DFT results

DFT (LDA) predicts that SnIr2B2 [I4/mmm] has an average volume per atom of 12.6 Å3/atom.

DFT (r2SCAN) gives Sc5Zr10HgB28Bi [P3m1] an average volume per atom of 11.2 Å3/atom.

DFT (r2SCAN) gives InTaRu2 [P4/mmm] an average volume per atom of 15.9 Å3/atom.

hybrid DFT (HSE06) predicts that Ag5La [P6/mmm] has an average volume per atom of 21.7 Å3/atom.

OFR2 predicts that Mn2OsSi [F-43m] (remark: not the ground state) has an average volume per atom of 11.9 Å3/atom.

DFT (r2SCAN) predicts that Pt2BaO5 [P-1] has an average volume per atom of 15.7 Å3/atom.

DFT (r2SCAN) predicts that WBa2S5 [P2_1/c] has an average volume per atom of 30.1 Å3/atom.

r²SCANh predicts that Si27As4 [I-43m] has an average volume per atom of 20.5 Å3/atom.

DFT (LDA) gives MnAgZnIn [P4mm] (remark: doubtful: it relaxed to a cell whose proportions differ from the given one's by over 8%) an average volume per atom of 15.0 Å3/atom.

DFT (PBEsol) gives C15 Ni2Sc an average volume per atom of 13.2 Å3/atom. Experiment gives it a volume of 13.72 Å³/atom (diffraction).

DFT (PBEsol) gives Fe2Ge4SeTe5 [C2/m] an average volume per atom of 22.7 Å3/atom.

MACE-MPA-0 (machine-learned potential) gives Zn2CdMgSe2S2 [Cm] an average volume per atom of 24.2 Å3/atom.

DFT (r2SCAN) gives HfMnCo4 [F-43m] an average volume per atom of 12.8 Å3/atom.

hybrid DFT (HSE06) gives Y3SbO7 [Cmcm] an average volume per atom of 13.1 Å3/atom.

r²SCAN+rVV10 predicts that Bi2Mg3LiCsSe [Aem2] has an average volume per atom of 30.6 Å3/atom.

r²SCAN+SOC gives PdRbCsS2 [Imm2] an average volume per atom of 28.1 Å3/atom.